DFT results

| crystal | space group | case | measured | method | remark | result |
|---|---|---|---|---|---|---|
| A15 Nb3Sn | Pm-3n | - | a = 5.3 Å (powder, Debye-Scherrer X-ray diffraction), density 8.91 g/cm³ (x-ray lattice parameters) | r2SCAN | - | lattice constant a 5.305 Å; density 8.841 g/cm³; mean distance to the nearest neighbour 2.731 Å |
| AlCu | P4/mmm | - | AlCu (C2/m): volume 14.03 Å³/atom (diffraction) | PET-OMAD-S (machine-learned potential) | - | volume 13.0 Å³/atom |
| SrS7O22 | P1 | - | - | r2SCAN+rVV10 | without LO-TO splitting | top optical phonon 1502 cm-1 |
| SrPd2As2 | I4/mmm | - | - | PBEsol | - | logarithmic mean energy of the phonons that couple 7.7 meV; London penetration depth without defects 52 nm; coherence length without defects 341 nm; spread of the superconducting gap over the Fermi surface 76 %; product of λ and the phonons' mean square energy 92 meV² |
| tin monosulfide | P4/nmm | - | SnS (herzenbergite, Pnma): formation enthalpy -24 kcal/mol | r2SCAN+rVV10 | - | energy of formation -0.46 eV/atom |
| Co3Ga2Ge2 | R-3m | - | - | r2SCAN | - | volume 12.7 Å³/atom |
| HfTiS4 | P2/m | sheet, 3 layers | - | PBE+D3(BJ) | - | cleavage energy 0.48 J/m2 |
| aluminum nitride | - | under 1.5 GPa | AlN (F-43m): highest zone-centre phonon 646 cm⁻¹ (film, infrared spectroscopic ellipsometry) | PBEsol | without LO-TO splitting | top optical phonon 721 cm-1 |
| rutile-type calcium bromide | - | under 2 GPa | - | PBE | - | hole mass (harmonic mean over directions) 1.605 m_e |
| KPdCrF6 | F-43m | - | - | r2SCAN+U+rVV10 fit to orders | - | magnon bandwidth by the fit to orders 120 meV; Curie-Weiss temperature by the fit to orders 220 K; spin-wave stiffness by the fit to orders 91 meV Å² |
| barium trisulfide | P-421m | - | - | PBEsol on HSE06 bands + SOC | - | electron mobility at 300 K (mean over directions) 27.55 cm²/(V s); electron mobility at 300 K (in the basal plane) 34.38 cm²/(V s); electron mobility at 300 K (along c) 13.87 cm²/(V s); electron mobility at 300 K (in the strained plane, on average) 24.13 cm²/(V s); electron mobility at 300 K (normal to the strained plane) 34.38 cm²/(V s) |
| CaSr2Bi2 | P-3m1 | - | - | LDA | - | volume 35.9 Å³/atom |
| Sr2CePtO6 | C2/m | - | - | HSE06 | - | calculated least direct gap 3.33 eV |
| Hf3W2Ga3H | P63/mcm | - | - | r2SCAN | - | energy of formation -0.40 eV/atom |
| NaCaBO3 | P-62m | - | - | r2SCAN | - | electronic permittivity 2.61; lowest optical vibration 53 cm⁻¹; highest vibration at Γ, with the longitudinal shift 1377 cm⁻¹; polar coupling factor 1/ε∞ − 1/ε0 0.230 |
| rocksalt hafnium nitride | - | - | formation enthalpy -371 kJ/mol, or -1.92 eV/atom | PET-MAD-S 1.6 (machine-learned potential) | - | energy of formation -1.91 eV/atom |